DFT results

KLu2F7 (Cmmm)
functional: r²SCAN
energy above hull: 33 meV/atom
cohesive energy: 5.69 eV/atom
density: 5.40 g/cm³

6H-Ba₃CdO₉Ru₂
functional: r²SCAN
energy above hull: 0.0 meV/atom
cohesive energy: 5.10 eV/atom
density: 6.62 g/cm³

Cl₈KRb₄Tl₃ (R3̄m)
functional: r²SCAN+rVV10
energy above hull: 19 meV/atom
cohesive energy: 3.23 eV/atom
density: 3.97 g/cm³
formation energy with spin-orbit coupling: -1.829 eV/atom

Ba₄I₃Rh (P2/c)
functional: r²SCAN+rVV10
energy above hull: 0.0 meV/atom
cohesive energy: 3.68 eV/atom
density: 5.11 g/cm³
formation energy with spin-orbit coupling: -1.282 eV/atom

Cl₂NaTl (R3̄m)
functional: r²SCAN+rVV10
energy above hull: 34 meV/atom
cohesive energy: 3.17 eV/atom
density: 4.69 g/cm³
formation energy with spin-orbit coupling: -1.603 eV/atom

Cl₄In₂Mn (Pbam)
functional: r²SCAN+U+rVV10
energy above hull: 8 meV/atom
density: 3.85 g/cm³

Cd₂Cl₈InTl (C2/m)
functional: r²SCAN+rVV10
energy above hull: 82 meV/atom
cohesive energy: 2.85 eV/atom
density: 4.19 g/cm³
formation energy with spin-orbit coupling: -1.320 eV/atom

AlLaO₃ (I4/mcm)
functional: r²SCAN
energy above hull: 0.0 meV/atom
cohesive energy: 6.83 eV/atom
density: 6.52 g/cm³
experiment: AlLaO3 (pseudocubic perovskite, R-3c): density 6.51 g/cm³ (single crystal, 298 K)

AcCsO₇Ta₂ (P4/mmm)
functional: r²SCAN
energy above hull: 0.0 meV/atom
cohesive energy: 6.87 eV/atom
density: 7.84 g/cm³
formation energy with spin-orbit coupling: -3.225 eV/atom

CeCsF₆Tl₂ (P2₁/c)
functional: r²SCAN+U
energy above hull: 62 meV/atom
density: 5.79 g/cm³

Cl₆GaKU (P3̄1c)
functional: r²SCAN+U
energy above hull: 118 meV/atom
density: 3.06 g/cm³

C₇H₂BrF₄NO (P1̄)
functional: r²SCAN+rVV10
energy above hull: 397 meV/atom
cohesive energy: 4.94 eV/atom
density: 2.44 g/cm³

Ga₃Ir (P4₂/mnm)
functional: r²SCAN
energy above hull: 31 meV/atom
cohesive energy: 4.29 eV/atom
density: 9.49 g/cm³
formation energy with spin-orbit coupling: -0.362 eV/atom
experiment: formation enthalpy -165 kJ/mol (298 K, direct synthesis calorimetry)

Cr₃Mn₃Nb₂O₁₆ (P1)
functional: r²SCAN+U
energy above hull: 82 meV/atom
density: 4.74 g/cm³

AgF₆Ni₂ (P4₂/mnm)
functional: r²SCAN+U
energy above hull: 43 meV/atom
density: 5.14 g/cm³

AcCeS₆U (P3̄1c)
functional: r²SCAN+rVV10
energy above hull: 145 meV/atom
cohesive energy: 5.53 eV/atom
density: 5.15 g/cm³
formation energy with spin-orbit coupling: -1.911 eV/atom

livingstonite (HgS₈Sb₄)
functional: r²SCAN+rVV10
energy above hull: 0.0 meV/atom
cohesive energy: 3.10 eV/atom
density: 5.00 g/cm³
formation energy with spin-orbit coupling: -0.287 eV/atom
experiment: density 4.81 g/cm³ (livingstonite)

CaO₅Sn₂ (P1̄)
functional: r²SCAN
energy above hull: 68 meV/atom
cohesive energy: 5.05 eV/atom
density: 5.66 g/cm³
formation energy with spin-orbit coupling: -2.189 eV/atom

C28H34N4O2 (P-1)
functional: r²SCAN+rVV10
energy above hull: 137 meV/atom
cohesive energy: 4.84 eV/atom
density: 1.36 g/cm³

F₃Ir (C2/m)
functional: r²SCAN+rVV10
energy above hull: 102 meV/atom
cohesive energy: 4.01 eV/atom
density: 7.78 g/cm³
formation energy with spin-orbit coupling: -1.472 eV/atom
experiment: Ir2F6 (R-3c): formation enthalpy -1013 kJ/mol (0 K)

Li₄O₆OsRh (C2)
functional: r²SCAN
energy above hull: 0.0 meV/atom
cohesive energy: 4.76 eV/atom
density: 6.39 g/cm³
formation energy with spin-orbit coupling: -1.687 eV/atom

Ba₂CrLuO₆ (Fm3̄m)
functional: r²SCAN+U
energy above hull: 82 meV/atom
density: 7.33 g/cm³

CuCoPtS4 (Imma)
functional: r²SCAN
energy above hull: 0.0 meV/atom
cohesive energy: 4.25 eV/atom
density: 6.47 g/cm³
formation energy with spin-orbit coupling: -0.517 eV/atom

Li2Pb2NpO6 (P-3)
functional: r²SCAN+rVV10
energy above hull: 63 meV/atom
cohesive energy: 5.04 eV/atom
density: 7.28 g/cm³
formation energy with spin-orbit coupling: -2.163 eV/atom

HfK₂Sc₂Te₆ (C2/m)
functional: r²SCAN+rVV10
energy above hull: 7 meV/atom
cohesive energy: 4.25 eV/atom
density: 4.96 g/cm³
formation energy with spin-orbit coupling: -1.333 eV/atom

C13H11N3O2 (P-1)
functional: r²SCAN+rVV10
energy above hull: 202 meV/atom
cohesive energy: 5.18 eV/atom
density: 1.49 g/cm³

ITeU (Pmmn)
functional: r²SCAN+rVV10
energy above hull: 77 meV/atom
cohesive energy: 4.42 eV/atom
density: 6.62 g/cm³
formation energy with spin-orbit coupling: -1.040 eV/atom

ClCuS₂ (P2₁/c)
functional: r²SCAN+rVV10
energy above hull: 0.0 meV/atom
cohesive energy: 3.29 eV/atom
density: 3.17 g/cm³

FeWO4Cl (P4/nmm)
functional: r²SCAN+U+rVV10
energy above hull: 53 meV/atom
density: 4.92 g/cm³

Ag₂CaF₄ (Cmmm)
functional: r²SCAN
energy above hull: 128 meV/atom
cohesive energy: 3.97 eV/atom
density: 4.60 g/cm³

ClCu₆IrO₈ (Fm3̄m)
functional: r²SCAN+U
energy above hull: 0.0 meV/atom
density: 6.58 g/cm³
formation energy with spin-orbit coupling: -0.856 eV/atom

LiZn2Mn3O8 (C2/m)
functional: r²SCAN+U
energy above hull: 6 meV/atom
density: 5.09 g/cm³